MgLiRbS2 in I-4m2, no. 119
functional: r2SCAN meta-GGA
CBM effective mass: 0.31 m₀

ZnMg2BeSeTe3 in Amm2, no. 38
functional: r2SCAN meta-GGA
CBM effective mass: 0.19 m₀

PtNiF6 in R-3, no. 148
functional: PBEsol+U
maximum polar-mode LO frequency ωLO: 634 cm^-1

GaMo3S6 in Imm2
functional: r2SCAN meta-GGA
mean atomic volume: 18.1 Å³ per atom

ScCuCaS3 in P21/m, no. 11
functional: r2SCAN meta-GGA
mean atomic volume: 19.5 Å³ per atom

Ga2In2P3Sb in Cmm2, no. 35
functional: PET-OMat-S (machine-learned potential)
compression modulus: 57 GPa

CuSc3O6 in Cmmm
functional: r2SCAN meta-GGA
calculated density: 4.28 g/cm³
energy above the convex hull of competing phases: 44 meV per atom
cohesive energy Ec: 6.31 eV atom⁻¹

LuTa7O19 in P-6c2, at 300 K
functional: r2SCAN meta-GGA
phonon thermal conductivity along the a axis: 1.3 W/mK
κL along b: 1.3 W/mK
LTC along the c-axis: 2.6 W/mK

double perovskite WCoBa2O6
functional: HSEsol
computed Eg: 2.66 eV
experiment: optical gap 2.6 eV (single crystal, surface photovoltage at room temperature)

TlAs2O6 in P-31m, no. 162, T/K = 300
functional: r2SCAN meta-GGA
median phonon group velocity (heat-carrying modes, κ_max direction): 2.1 km s⁻¹
median lifetime of the phonons responsible for heat conduction along the easiest heat-flow direction: 3.7 ps

Ca3BaGe2 in Pmc21, no. 26
functional: r2SCAN meta-GGA
enthalpy of formation: -0.70 eV atom⁻¹

Cr23C6-type Fe23B6, (1 0 0)-oriented surface
functional: r2SCAN meta-GGA
surface formation energy: 2.71 J/m^2

C2H3N3O4SZn in P-1
functional: r2SCAN+rVV10
Bader volume averaged over Zn sites: 9.7 Å^3
Bader volume averaged over C sites: 8.3 Å^3
Bader volume averaged over O sites: 15.8 Å^3
Bader volume averaged over N sites: 12.8 Å^3
Bader volume averaged over H sites: 4.1 Å^3
Bader volume averaged over S sites: 3.5 Å^3

V2ZrSrO8 in C2/m, no. 12
functional: r2SCAN meta-GGA
compression modulus: 57 GPa

MgFeTiP3O12 in R3c, no. 161
functional: r2SCAN+U
slope of Eg versus pressure: 27.5 meV/GPa
computed hydrostatic deformation potential of the gap (dE_g/dlnV): -3.74 eV
computed rate of change of the minimum vertical gap with the natural logarithm of volume: -3.74 eV
d ln M/d ln V: 0.02
hydrostatic bulk modulus: 136 GPa

C15H14N2O3 in C2/c, no. 15
functional: r2SCAN+rVV10
energy separation ΔE to the next valence band: 0.00 eV

Ga4Hf2Mg2Sc5B16 in R-3m, no. 166
functional: r2SCAN meta-GGA
total magnetic moment per atom: 0.00 μB per atom

CdKPS4 in P21/m, no. 11
functional: r2SCAN+rVV10
hole effective mass along the b axis: 0.49 m₀
mh* along a: 9.1 m₀
hole effective mass perpendicular to the ab plane: 44 m₀

Ti2TaN3 in Amm2, no. 38
functional: PET-OMAD-S (machine-learned potential)
compression modulus: 265 GPa

Ho2Ba3P4S16 in Pbcn, no. 60
functional: DFT-LDA
mean atomic volume: 23.0 Å³ per atom
experiment: volume 24.58 Å³/atom (293 K, diffraction)

Hf4Mn2In5 in P2/m
functional: r2SCAN meta-GGA
Bader volume averaged over Hf sites: 16.8 Å^3
Bader volume averaged over Mn sites: 17.2 Å^3
Bader volume averaged over In sites: 25.0 Å^3

Al7Ag4 in P1, no. 1
functional: r2SCAN meta-GGA
elastic tensor component C24: 2.1 GPa
elastic tensor component C25: 3.4 GPa
elastic tensor component C26: 6.2 GPa
elastic tensor component C34: -6.2 GPa
elastic tensor component C35: -9.7 GPa
elastic tensor component C36: 4.1 GPa

Zn2Ir4HfMg in P4/mmm, no. 123
functional: r2SCAN meta-GGA
product of resistivity and electron mean free path along the least favourable axis: 12.4 ×10⁻¹⁶ Ω m²

SrPdAs in P63/mmc
functional: r2SCAN meta-GGA
basal-plane ρe-ph at 300 K: 23.59 micro-ohm cm
mean free path of electrons at 300 K: 5.040 nm

C3H5NTe2 in P-1, at 2 GPa
functional: G0W0+BSE
Eb^exc of the direct-exciton ground state: 0.739 eV
first bright exciton energy EX: 3.160 eV
index of refraction n at a wavelength of 589 nm accounting for electron-hole attraction: 2.334

barium telluride in P63/mmc, no. 194
functional: r2SCAN+rVV10
CBM effective mass: 0.52 m₀

Sn2Ni3Sb2 in Cm, no. 8
functional: MACE-MPA-0 (machine-learned potential)
GH: 44.51 GPa
Hill-averaged Young's modulus: 116.0 GPa
Poisson's ratio (Voigt–Reuss–Hill average): 0.303
speed of sound (longitudinal, polycrystalline): 4.334 km s⁻¹
isotropic aggregate VS: 2.305 km s⁻¹
θD from elastic constants: 289.4 K

cubic indium germanate, conduction-band electrons
functional: HSE06 + SOC
thermoelectric power at 600 K and a carrier density of 1e+18 cm⁻³: -400 uV/K
thermoelectric power at 600 K and a carrier density of 1e+19 cm⁻³: -210 uV/K
thermoelectric power at 600 K and a carrier density of 1e+20 cm⁻³: -68 uV/K

Al2PtCaSi in I4mm, no. 107
functional: r2SCAN meta-GGA
per-atom electron population of the occupied Pt(5d) states: 9.1
barycentre of the filled part of the Pt 5d band referenced to the Fermi energy: -4.12 eV
per-atom electron population of the occupied Al(3p) states: 2.2
barycentre of the filled part of the Al 3p band referenced to the Fermi energy: -4.07 eV
per-atom electron population of the occupied Si(3p) states: 3.4
barycentre of the filled part of the Si 3p band referenced to the Fermi energy: -3.09 eV

AgPt3 in P4/mmm, no. 123
functional: GGA-PBEsol
product of resistivity and electron mean free path in the ab plane: 5.146 10⁻¹⁶ Ω m²
ρλ figure of merit for c-axis transport: 8.609 10⁻¹⁶ Ω m²

MgCuF5 in P21/c, no. 14
functional: r2SCAN meta-GGA
principal component of the electric field gradient at the copper site: 5.09 ×10²¹ V/m²
EFG asymmetry parameter η at the Cu site: 0.18
magnitude of e²qQ/h at the Cu site: 27.1 MHz
highest Cu NQR frequency: 13.6 MHz
principal component of the electric field gradient at the magnesium site: -2.05 ×10²¹ V/m²
EFG asymmetry parameter η at the Mg site: 0.64

sodium zinc fluoride in Pnma, no. 62
functional: r2SCAN meta-GGA
frequency of the most intense IR-active phonon: 235 cm^-1
intensity of the strongest infrared line: 163 km/mol
total IR intensity: 993 km/mol
maximum polar-mode LO frequency ωLO: 503 cm^-1